compound, space group, case, method, calculated Eg [eV], measured
CaReO3, R-3c, -, HSE06, 2.63, -
Ba₄B₂ON₄, #64, -, HSE06, 4.00, -
distrontium cuprate (Sr₂CuO₃), #71, "[001] axis strained by +2%, remaining dimensions unchanged", HSE06, 0.00, "unstrained Sr2CuO3 (single-chain cuprate, Immm): band gap = 1.5 eV"
lead metaantimonate (PbSb₂O₆), #162, at a pressure of 7.5 GPa, HSE06@PBE, 3.06, "PbSb2O6 (P-31m) at ambient pressure: band gap = 3.54 eV (powder, UV-vis diffuse reflectance)"
CdSe2, Fm-3m, -, HSEsol, 0.00, -
PaCs₂OCl₅, #107, -, HSE06, 5.26, -
vanadium pentoxide (V₂O₅), #85, -, r2SCAN+U+rVV10, 1.76, "V2O5 (layered bulk V2O5, Pmmn): optical gap = 2.35 eV (optical measurement from earlier literature)"
Rh4AuIn5, P4/mmm, -, HSE06, 0.00, -
CsCe₂P₃O₁₂, #167, -, r²SCAN, 1.86, -
CaPd4Ga6, P-6m2, -, r²SCAN, 0.00, -
Al₄Ag₄S₅O₃, #1, -, mBJ, 2.15, -
Pu₂YK₃O₉, #164, -, r²SCAN, 0.91, -
Sn₄Rh₅Ba₂, #69, -, r²SCAN, 0.00, -
Ta₂Mg₅Li₄O₁₂, #22, -, HSE06, 4.84, -
Ga₅Ni₂Pt₂Ru, #99, at a pressure of 2 GPa, LDA, 0.00, -
RbAg2YCl6, R-3, on the lattice of KAg2YCl6, HSE06, 4.73, -